Calculated properties

Tl3AsS3 (space group R3m)
functional: r2SCAN+rVV10
Tl 6s electron count per atom (filled states): 1.8
thallium 6s band centre (filled states only, valence band top at zero): -4.33 eV
Tl 6p electron count per atom (filled states): 1.0
As 4s electron count per atom (filled states): 1.7
arsenic 4s band centre (filled states only, valence band top at zero): -10.50 eV
As 4p electron count per atom (filled states): 2.8

L10 FePt (space group P4/mmm)
functional: PBEsol
bulk modulus B0: 233 GPa
experiment: FePt (L1_0 tetragonal, P4/mmm): bulk modulus = 231 GPa (300 K, high-pressure synchrotron powder XRD)

Be3CdS3Se (space group R3m), on the lattice of Be3ZnS3Se
functional: PBEsol
calculated bandgap energy: 0.68 eV

Zr2Si3C5 (space group Imm2)
functional: r2SCAN
lowest Γ-point phonon frequency excluding acoustic modes (imaginary reported as negative): 144.8 cm^-1